DFT results

BaAu2Te2S6 (P-1, no. 2) by r2SCAN+rVV10 -> calculated E_gap 2.0 eV
LaIn2AlSe6 (C2/c, no. 15) by HSE06 hybrid DFT -> calculated E_gap 2.2 eV
RbHg2O2 (P-1, no. 2) by HSE06 hybrid DFT -> calculated E_gap 2.5 eV
Cs2GeO2S (C2/m, no. 12) by HSE06 hybrid DFT -> calculated E_gap 4.4 eV
Mg2ZnSe2S (Cmc21) by evGW0 -> calculated E_gap 4.5 eV
WPd4 (R-3m, no. 166) by r2SCAN meta-GGA -> calculated E_gap 0.0 eV
ScAuGe (P6_3mc, no. 186) by HSE06 hybrid DFT -> calculated E_gap 0.0 eV
MoIr2Co (Cmcm, no. 63) by SG4 -> calculated E_gap 0.0 eV
Ir2InB2 (Fddd, no. 70) by r2SCAN meta-GGA -> calculated E_gap 0.0 eV
Na2Rh2US6 (C2/m, no. 12) by r2SCAN meta-GGA -> calculated E_gap 0.3 eV
orthorhombic NiGe (Pnma), -2% biaxial strain in the (001) plane by HSE06 hybrid DFT -> calculated E_gap 0.0 eV
YCdCr2O8 (I-4m2) by r2SCAN+U -> calculated E_gap 0.0 eV
SrMg3(P2O7)2 (P2_1/c, no. 14) by r2SCAN meta-GGA -> calculated E_gap 6.1 eV
zirconium germanate (P4/nbm, no. 125), +2% (001) biaxial strain by HSE06 hybrid DFT -> calculated E_gap 5.1 eV
magnesium acetylide (P4_2/mnm, no. 136), -0.8% (110) biaxial strain by sX-LDA -> calculated E_gap 3.3 eV
In5GaAl2N4Sb4 (Pm, no. 6) by DFT (PBEsol) -> calculated E_gap 0.0 eV
Np2O2Se (P-3m1, no. 164) by HSE06 hybrid DFT -> calculated E_gap 2.0 eV
Sc6Ge (P2_1, no. 4), spin polarisation off by r2SCAN meta-GGA -> calculated E_gap 0.0 eV
tetragonal indium monotelluride, +0.8% uniaxial deformation along [001] by HISS -> calculated E_gap 0.5 eV; vs measured: unstrained InTe (I4/mcm): band gap = 0.22 eV (polycrystal, optical absorption)
Hf3BeBN2 (R3m) by r2SCAN meta-GGA -> calculated E_gap 0.0 eV
BaSr3Co4O12 (P1, no. 1) by HSE06 hybrid DFT -> calculated E_gap 2.9 eV
TlFe3(SO4)2(OH)6 (R-3m) by r2SCAN+U -> calculated E_gap 2.0 eV
Nb8Ni3Pt (C2/m, no. 12) by DFT (PBEsol) -> calculated E_gap 0.0 eV
Zr3CS3 (P2_1/m, no. 11) by HSE06 hybrid DFT -> calculated E_gap 0.0 eV